[DFT-LDA] Y3Au2Ga (space group P4/mmm), Sc substituting for Y (next to 4 Au and 4 Ga), 1 in 12: density of states within about 0.4 eV of the Fermi energy = 0.693 states/eV per atom
[DFT (r2SCAN)] Li₃CmAs₂ (space group P-3m1, trigonal): electric field gradient V_zz at As = 1.07 ×10²¹ V/m², quadrupole asymmetry parameter for arsenic = 0.00, abs(C_Q) for As = 8.07 MHz, highest As NQR frequency = 4.03 MHz
[DFT (r2SCAN)] Li₅PSe₄F₂ (space group Amm2, orthorhombic): electric field gradient V_zz at P = 0.46 ×10²¹ V/m², quadrupole asymmetry parameter for phosphorus = 0.49, electric field gradient V_zz at F = -1.68 ×10²¹ V/m², quadrupole asymmetry parameter for fluorine = 0.30
[HSE06 with spin–orbit coupling] LuScO3 (space group Pnma), electrons: maximum S²σ/τ at room temperature = 16 ×10¹⁰ W/(m K² s), maximum S²σ/τ at 600 K = 38 ×10¹⁰ W/(m K² s), maximum S²σ/τ at 900 K = 45 ×10¹⁰ W/(m K² s)
[r2SCAN+rVV10 and r2SCAN] BaAgAuGeSe₄ (space group C2, monoclinic): maximum energy harvesting figure of merit = 1.1 GPa
[MS0] (11-20) Au₃Ag surface (space group P-6m2, hexagonal), slab thickness = 8.6 Å: work function = 4.78 eV
[r2SCAN+U] LiCrSi₂O₆ (space group C2/c, monoclinic): critical temperature for antiferromagnetic order = 4.5 K, T_ord (mean field) = 6.5 K, asymptotic Curie temperature = -2.3 K, spin-wave bandwidth = 1.5 meV, largest spin-wave velocity = 0.47 km/s, velocity of the slowest spin waves = 0.23 km/s; vs expt.: LiCrSi2O6 (P21/c): Néel temperature = 11 K (roughly, from the magnetic susceptibility, on a single crystal)
[r2SCAN+rVV10] Na₄Ge₂Se₅ (space group P-1, triclinic): bandgap pressure coefficient α_P = 73.3 meV/GPa, calculated band gap volume deformation potential = -1.99 eV, calculated dE_g^dir/d ln V = -1.61 eV, bulk modulus of elasticity = 27.2 GPa
[r2SCAN with HSE06 band edges] K₄Er₃ScO₈ (space group R-3m, rhombohedral), F substitutional on O (FO), Wyckoff site 18h, x = 0.16, y = 0.84, z = 0.56, growth conditions giving the lowest defect formation energy (remark: further charges may be stable): ΔE_f(q = +1) with the Fermi energy at the VBM = -2.87 eV, ΔE_f(q = 0) with the Fermi energy at the VBM = 1.89 eV
[r2SCAN+rVV10] film of Pnnm CaBr₂ (010) on Fm-3m PbTe (100): separation work = 0.18 J m-2, shortest interfacial contact distance = 3.41 Å, interfacial dipole = 0.07 eV
[DFT (r2SCAN)] Na₂PbGeTe₄ (space group I-42m, tetragonal): atomic volume = 31.5 Å³/atom
[r2SCAN+rVV10 with HSE06 band edges] film of P6₃/mmc AgCoO₂ (0001) on P4₂/mmc PtS (101): valence band offset E_v(film) − E_v(substrate) = -0.520 eV, conduction band offset E_c(film) − E_c(substrate) = 0.708 eV